First-principles data

According to PBEsol, PbSiGe2 (P-4m2) has a lowest optical phonon frequency at Γ (imaginary shown as negative) of 50.20 1/cm, a direction-averaged CLTE at 300 K of 5.677 ppm/K, a Grüneisen coefficient at a temperature of 300 K of 0.641, an isobaric heat capacity at 300 K of 93.00 J/(mol K) and a 298.15 K entropy of 145.00 J/(mol K).
According to PBEsol, antiperovskite AlTi3C has a lowest optical phonon frequency at Γ (imaginary shown as negative) of 226.3 1/cm, a direction-averaged CLTE at 300 K of 6.141 ppm/K, a Grüneisen coefficient at a temperature of 300 K of 1.243, an isobaric heat capacity at 300 K of 103.90 J/(mol K) and a 298.15 K entropy of 107.90 J/(mol K).
At the PBEsol level, ordered GaSb0.25As0.75 (P-43m, No. 215) shows a lowest optical phonon frequency at Γ (imaginary shown as negative) of 64.03 1/cm, a direction-averaged CLTE at 300 K of 6.418 ppm/K, a Grüneisen coefficient at a temperature of 300 K of 0.759, an isobaric heat capacity at 300 K of 47.08 J/(mol K) and a 298.15 K entropy of 69.32 J/(mol K).
At the PBEsol level, wurtzite cadmium(II) selenide (CdSe) shows a lowest optical phonon frequency at Γ (imaginary shown as negative) of 29.82 1/cm, a direction-averaged CLTE at 300 K of 3.408 ppm/K, an α⊥c(300 K) of 3.853 ppm/K, a Grüneisen coefficient at a temperature of 300 K of 0.377, an isobaric heat capacity at 300 K of 48.18 J/(mol K) and a 298.15 K entropy of 86.56 J/(mol K). Experiment gives it a linear thermal expansion coefficient of 3.8 10⁻⁶/K (300 K), a linear thermal expansion coefficient of 4.4 10⁻⁶/K (wurtzite, in the basal plane, 300 K), a heat capacity of 48.8 J/(mol K) (wurtzite, 298 K) and a standard entropy of 83.3 J/(mol K) (hexagonal, 298 K).
According to PBEsol, ilmenite-type magnesium metastannate (MgSnO3) has a lowest optical phonon frequency at Γ (imaginary shown as negative) of 153.7 1/cm, a direction-averaged CLTE at 300 K of 7.627 ppm/K, a Grüneisen coefficient at a temperature of 300 K of 1.241, an isobaric heat capacity at 300 K of 95.40 J/(mol K) and a 298.15 K entropy of 83.55 J/(mol K).
According to PET-OMAD-S (machine-learned potential), AlB2-type titanium diboride (TiB2) has a lowest optical phonon frequency at Γ (imaginary shown as negative) of 503.1 1/cm, a direction-averaged CLTE at 300 K of 5.743 ppm/K, an α⊥c(300 K) of 2.286 ppm/K, a linear thermal expansion coefficient parallel to the c axis at 300 K of 12.66 ppm/K, a Grüneisen coefficient at a temperature of 300 K of 1.415 and an isobaric heat capacity at 300 K of 44.46 J/(mol K). As measured, it has a linear thermal expansion coefficient of 7.5 10⁻⁶/K (polycrystal, 298 to 1273 K), a linear thermal expansion coefficient of 6.63 10⁻⁶/K (polycrystal, in the basal plane, 298 to 1023 K, high-temperature X-ray diffraction), a linear thermal expansion coefficient of 8.6 10⁻⁶/K (hexagonal, along c, 298 to 1273 K) and a heat capacity of 10.58 cal/(mol K) (298 K).
At the PET-OMAD-S (machine-learned potential) level, sudburyite (palladium monoantimonide) (PdSb) (P6_3/mmc, No. 194) shows a lowest optical phonon frequency at Γ (imaginary shown as negative) of 89.35 1/cm, a direction-averaged CLTE at 300 K of 12.38 ppm/K, an α⊥c(300 K) of 8.423 ppm/K, a linear thermal expansion coefficient parallel to the c axis at 300 K of 20.30 ppm/K, a Grüneisen coefficient at a temperature of 300 K of 2.084 and an isobaric heat capacity at 300 K of 49.58 J/(mol K).
According to PET-OMAD-S (machine-learned potential), α-lithium metagallate (LiGaO2) has a lowest optical phonon frequency at Γ (imaginary shown as negative) of 205.1 1/cm, a direction-averaged CLTE at 300 K of 14.77 ppm/K, an α⊥c(300 K) of 13.91 ppm/K, a linear thermal expansion coefficient parallel to the c axis at 300 K of 16.50 ppm/K, a Grüneisen coefficient at a temperature of 300 K of 1.529 and an isobaric heat capacity at 300 K of 79.40 J/(mol K). In the lab, LiGaO2 (Pna21) shows a linear thermal expansion coefficient of 21.1 10⁻⁶/K (along b, 293 to 1423 K, high-temperature X-ray powder diffraction) and a linear thermal expansion coefficient of 13.6 10⁻⁶/K (along c, 293 to 1423 K, high-temperature X-ray powder diffraction).
According to PET-OMAD-S (machine-learned potential), chalcopyrite zinc germanium diarsenide (ZnGeAs2) (I-42d, No. 122) has a lowest optical phonon frequency at Γ (imaginary shown as negative) of 67.01 1/cm, a direction-averaged CLTE at 300 K of 7.415 ppm/K, a Grüneisen coefficient at a temperature of 300 K of 0.838, an isobaric heat capacity at 300 K of 93.84 J/(mol K) and a 298.15 K entropy of 135.88 J/(mol K). In experiments on ZnGeAs2 (I-42d), the standard entropy is 150.7 J/(mol K).
According to PBEsol, RuTaN (P4/nmm, No. 129) has a lowest optical phonon frequency at Γ (imaginary shown as negative) of 70.08 1/cm, a direction-averaged CLTE at 300 K of 6.696 ppm/K, a Grüneisen coefficient at a temperature of 300 K of 2.152, an isobaric heat capacity at 300 K of 64.02 J/(mol K) and a 298.15 K entropy of 81.03 J/(mol K).
At the PET-OMAD-S (machine-learned potential) level, hcp scandium (Sc) shows a lowest optical phonon frequency at Γ (imaginary shown as negative) of 135.3 1/cm, a direction-averaged CLTE at 300 K of 8.460 ppm/K, a Grüneisen coefficient at a temperature of 300 K of 0.733, an isobaric heat capacity at 300 K of 23.98 J/(mol K) and a 298.15 K entropy of 34.72 J/(mol K). As measured, it has a linear thermal expansion coefficient of 10.26 10⁻⁶/K (hcp (α), 298 K, average over directions), a Grüneisen parameter of 1.16 (hcp (α), 298 K), a heat capacity of 25.2 J/(mol K) (273 to 373 K, mean over 0-100 C) and a standard entropy of 8.28 cal/(mol K) (α, 298 K).
According to PET-OMAD-S (machine-learned potential), matlockite-type BaFCl (P4/nmm) has a lowest optical phonon frequency at Γ (imaginary shown as negative) of 77.34 1/cm, a direction-averaged CLTE at 300 K of 23.18 ppm/K, an α⊥c(300 K) of 25.25 ppm/K, a linear thermal expansion coefficient parallel to the c axis at 300 K of 19.05 ppm/K, a Grüneisen coefficient at a temperature of 300 K of 1.792 and an isobaric heat capacity at 300 K of 73.77 J/(mol K).
At the PBEsol level, palladium monosulfide (PdS) (P4_2/mmc, No. 131) shows a lowest optical phonon frequency at Γ (imaginary shown as negative) of 111.5 1/cm, a direction-averaged CLTE at 300 K of 3.754 ppm/K, an α⊥c(300 K) of 2.293 ppm/K, a linear thermal expansion coefficient parallel to the c axis at 300 K of 6.677 ppm/K, a Grüneisen coefficient at a temperature of 300 K of 0.604 and an isobaric heat capacity at 300 K of 43.84 J/(mol K). Measurements on PdS (P42/m) find a heat capacity of 43.64 J/(mol K) (298.15 K, adiabatic).
According to PBEsol, Hf2CN (P4/mmm, No. 123) has a lowest optical phonon frequency at Γ (imaginary shown as negative) of 157.8 1/cm, a direction-averaged CLTE at 300 K of 5.671 ppm/K, an α⊥c(300 K) of 5.681 ppm/K, a linear thermal expansion coefficient parallel to the c axis at 300 K of 5.651 ppm/K, a Grüneisen coefficient at a temperature of 300 K of 1.721 and an isobaric heat capacity at 300 K of 77.72 J/(mol K).
According to PBEsol, AgK2P (Cmcm, No. 63) has a lowest optical phonon frequency at Γ (imaginary shown as negative) of 71.56 1/cm, a direction-averaged CLTE at 300 K of 28.70 ppm/K, a Grüneisen coefficient at a temperature of 300 K of 1.471, an isobaric heat capacity at 300 K of 99.44 J/(mol K) and a 298.15 K entropy of 163.36 J/(mol K).
At the PBEsol level, ordered Ga0.5Al0.5N (P-4m2, No. 115) shows a lowest optical phonon frequency at Γ (imaginary shown as negative) of 161.0 1/cm, a direction-averaged CLTE at 300 K of 3.486 ppm/K, a Grüneisen coefficient at a temperature of 300 K of 0.812, an isobaric heat capacity at 300 K of 33.14 J/(mol K) and a 298.15 K entropy of 26.70 J/(mol K).
According to PET-OMAD-S (machine-learned potential), SnPdMgLi (F-43m, No. 216) has a lowest optical phonon frequency at Γ (imaginary shown as negative) of 128.6 1/cm, a direction-averaged CLTE at 300 K of 18.27 ppm/K, a Grüneisen coefficient at a temperature of 300 K of 1.848, an isobaric heat capacity at 300 K of 94.36 J/(mol K) and a 298.15 K entropy of 129.12 J/(mol K).
At the PBEsol level, ordered Hg0.5Zn0.5Te (P3m1, No. 156) shows a lowest optical phonon frequency at Γ (imaginary shown as negative) of 23.71 1/cm, a direction-averaged CLTE at 300 K of 5.868 ppm/K, an α⊥c(300 K) of 5.365 ppm/K, a linear thermal expansion coefficient parallel to the c axis at 300 K of 6.874 ppm/K, a Grüneisen coefficient at a temperature of 300 K of 0.606 and an isobaric heat capacity at 300 K of 48.78 J/(mol K).
At the PET-OMAD-S (machine-learned potential) level, AgSrTeF (P4/nmm, No. 129) shows a lowest optical phonon frequency at Γ (imaginary shown as negative) of 52.84 1/cm, a direction-averaged CLTE at 300 K of 19.84 ppm/K, a Grüneisen coefficient at a temperature of 300 K of 1.653, an isobaric heat capacity at 300 K of 98.80 J/(mol K) and a 298.15 K entropy of 166.68 J/(mol K).
At the LDA level, marcasite-type ruthenium diphosphide (RuP2) shows a lowest optical phonon frequency at Γ (imaginary shown as negative) of 194.0 1/cm, a direction-averaged CLTE at 300 K of 4.597 ppm/K, a Grüneisen coefficient at a temperature of 300 K of 1.212, an isobaric heat capacity at 300 K of 61.83 J/(mol K) and a 298.15 K entropy of 56.55 J/(mol K).
According to PBEsol, CdTi3C (Pm-3m, No. 221) has a lowest optical phonon frequency at Γ (imaginary shown as negative) of 162.1 1/cm, a direction-averaged CLTE at 300 K of 6.509 ppm/K, a Grüneisen coefficient at a temperature of 300 K of 1.281, an isobaric heat capacity at 300 K of 107.40 J/(mol K) and a 298.15 K entropy of 123.20 J/(mol K).
According to PBEsol, delafossite LaCuO2 (R-3m) has a lowest optical phonon frequency at Γ (imaginary shown as negative) of 114.7 1/cm, a Grüneisen coefficient at a temperature of 300 K of 0.383, an isobaric heat capacity at 300 K of 83.88 J/(mol K) and a 298.15 K entropy of 110.08 J/(mol K).
According to PET-OMAD-S (machine-learned potential), fluorite-type plumbous fluoride (PbF2) (at 10 GPa) has a lowest optical phonon frequency at Γ (imaginary shown as negative) of 171.4 1/cm, a direction-averaged CLTE at 300 K of 10.63 ppm/K, a Grüneisen coefficient at a temperature of 300 K of 1.526, an isobaric heat capacity at 300 K of 70.17 J/(mol K) and a 298.15 K entropy of 98.10 J/(mol K). In experiments on PbF2 (Fm-3m) at ambient pressure, the linear thermal expansion coefficient is 25.4 10⁻⁶/K (295 K, X-ray diffraction). In experiments on PbF2 (beta, Fm-3m) at ambient pressure, the standard entropy is 114.43 J/(mol K). In experiments on PbF2 (cubic, Fm-3m) at ambient pressure, the heat capacity is 73.8 J/(mol K) (282 K). In experiments on PbF2 (fluorite, Fm-3m) at ambient pressure, the Grüneisen parameter is 0.8 (low-temperature limit).
At the PBEsol level, delafossite CuAlO2 (R-3m) (at 6 GPa) shows a lowest optical phonon frequency at Γ (imaginary shown as negative) of 150.3 1/cm, a direction-averaged CLTE at 300 K of 5.665 ppm/K, an α⊥c(300 K) of 8.123 ppm/K, a linear thermal expansion coefficient parallel to the c axis at 300 K of 0.749 ppm/K, a Grüneisen coefficient at a temperature of 300 K of 1.125 and an isobaric heat capacity at 300 K of 69.56 J/(mol K). As measured, CuAlO2 (delafossite, R-3m) at ambient pressure has a linear thermal expansion coefficient of 4.1 10⁻⁶/K (along c) and a linear thermal expansion coefficient of 11 10⁻⁶/K (along a).